Simulation summary

compound	space group	theory	computed energy gap [eV]	observed
TaAuAl	No. 107	DFT-r2SCAN	0.00	-
Ca2AsF	No. 59	DFT-HSE06	1.75	-
pseudobrookite-type Ga2TiO5	-	DFT-r2SCAN	3.39	-
RbNbO3	P-1	DFT-HSE06	5.07	-
Ruddlesden-Popper Cs2CdCl4	-	DFT-HSE06	4.54	Cs2CdCl4 (Ruddlesden-Popper n=1, I4/mmm): optical gap = 4.91 eV (nanostructure, 11 nm, diffuse reflectance UV-vis)
Rb10SrSn12	I-43m	DFT-r2SCAN	1.25	-
K2Sn2S5	No. 15	HSE06, corrected for spin-orbit coupling	2.41	band gap = 2.36 eV (monoclinic)
GeAsTe3	No. 162	DFT-HSE06	0.66	-